Simulation summary

* monoclinic CeRb₂Sc₂Se₆ (No. 12): r²SCAN+rVV10 shifted to the HSE06 gap refractive index at long wavelengths 2.39, electronic permittivity 5.69, refractive index at 589 nm 2.70, birefringence at long wavelengths 0.284, birefringence at 589 nm 0.543, onset of direct absorption at 1 per μm 2.34 eV
* tetragonal Al₂BiSe₄ (No. 126), at T = 600 K: r²SCAN+rVV10 median free path (heat carriers) 28 nm, median speed (heat carriers) 1.8 km/s, median lifetime (heat carriers) 20 ps
* tetragonal ORhSc₃ (No. 140): r2SCAN meta-GGA field gradient Vzz (Rh) 4.30 ×10²¹ V/m², field gradient's asymmetry (Rh) 0.00, field gradient Vzz (O) -0.22 ×10²¹ V/m², field gradient's asymmetry (O) 0.00, quadrupole coupling size (O) 0.139 MHz, highest NQR line (O) 0.042 MHz
* tetragonal AlCu₂GaTe₄ (No. 82), Sn replacing Al, sublattice concentration 1/4: HSE06 hybrid DFT theoretical widest gap near the Fermi level 0.485 eV, theoretical gap between filled and empty levels 0.000 eV; vs experiment: AlCu2GaTe4 (alloy, I-42d): band gap 1.65 eV (film, optical absorption)
* trigonal Co₂Mo₃NiSi₃ (No. 156): HISS volume 13.7 Å³/atom
* orthorhombic C₂IrV₄ (No. 63): r2SCAN meta-GGA net magnetic moment 0.00 μB/atom
* cubic SnTe₂ (tin ditelluride) (No. 227): PBEsol+D3(BJ) density of states within about 0.4 eV of the Fermi level 0.673 states/eV per atom
* monoclinic Na₃Pa₂PuTe₆ (No. 12): r²SCAN+rVV10 largest spin moment within a sphere 5.28 μB
* rhombohedral Rh₈ScY₃ (No. 160), neutral Y vacancy defect, 3a site (0, 0, 0.5), Y-rich conditions: r2SCAN meta-GGA unrelaxed formation energy 3.96 eV, change of net moment 0.0 μB
* monoclinic B₂F₁₀HNd (No. 11), B 1s level: HSE06 hybrid DFT binding energy from the valence band top 189.27 eV
* monolayer PdSe₂ contacted by Al(110): r²SCAN+rVV10 (remark: the sheet didn't stay whole) unrelaxed work of separation 1.854 J/m², spacing 2.016 Å, work function of the contact 4.144 eV, change of vacuum level on adding the sheet 0.866 eV
* wurtzite aluminum arsenide (No. 186), As vacancy defect: r²SCAN with HSE06 band edges (remark: further charges may be stable) unpaired electrons (charge +3) 0.00, unpaired electrons (charge +1) 0.00, unpaired electrons (charge 0) 1, unpaired electrons (charge -1) 0.00, unpaired electrons (charge -2) 1, unpaired electrons (charge -3) 0.00
* cubic InIrMgNi (No. 216): r2SCAN meta-GGA electrons per atom (filled shells, Ni 3d) 9.0, band centre from the Fermi level (filled shells, Ni 3d) -1.93 eV, electrons per atom (filled shells, Ir 5d) 8.4, band centre from the Fermi level (filled shells, Ir 5d) -2.59 eV, electrons per atom (filled shells, In 5s) 1.3, band centre from the Fermi level (filled shells, In 5s) -6.90 eV
* amorphous HfO₂-SiO₂-ZrO₂ (molar ratio 67:27:6): r²SCAN+rVV10 (remark: a learned potential made the glass) density 7.07 g/cm³
* Ag2AuAl (I4/mmm): r2SCAN meta-GGA nearest neighbours (Ag–Ag) 2.77 Å, nearest neighbours (Au–Al) 2.77 Å
* cubic MgSc₂S₄ (magnesium scandium sulfide) (No. 227), S self-interstitial: r²SCAN with HSE06 band edges transition level above valence band (+2/+1) 0.37 eV, transition level below conduction band (+2/+1) 2.26 eV, transition level above valence band (+1/0) 0.51 eV, transition level below conduction band (+1/0) 2.13 eV, transition level above valence band (0/-2) 2.61 eV, transition level below conduction band (0/-2) 0.02 eV